orthorhombic Ca4BiNTe (space group Cmcm) by HSE06 → theoretical min. direct gap 1.70 eV, theoretical band gap in the presence of spin-orbit coupling 0.87 eV, theoretical minimum direct band gap with spin-orbit coupling 1.36 eV
monoclinic Rb2LiBS3 (space group C2) by r2SCAN+rVV10 → theoretical min. direct gap 3.41 eV
monoclinic Cu2InAlSe2S2 (space group C2) by HSE06 → theoretical min. direct gap 1.79 eV, mass density 4.70 g cm⁻³, decomposition energy (negative if stable) 43 meV/atom
tetragonal rubidium magnesium bromide Rb4Mg3Br10 (space group I4/mmm) by HSE06 → theoretical min. direct gap 4.70 eV, theoretical band gap in the presence of spin-orbit coupling 4.20 eV
tetragonal Rb5PdPoO2 (space group P4/mmm) by HSE06 → theoretical min. direct gap 1.78 eV
ZnSb2O6 (space group P42/mnm), on the r2SCAN structure by PBE0 → theoretical min. direct gap 3.49 eV [measured: band gap = 3.31 eV (single crystal, 295 K, UV-vis absorption edge)]
tetragonal SrMgSi2P4 (space group I-4) by HSE06 → theoretical min. direct gap 1.80 eV, theoretical band gap in the presence of spin-orbit coupling 1.80 eV
Tc2O7 (space group Pbca) by HSE06 → theoretical min. direct gap 3.99 eV, theoretical band gap in the presence of spin-orbit coupling 3.98 eV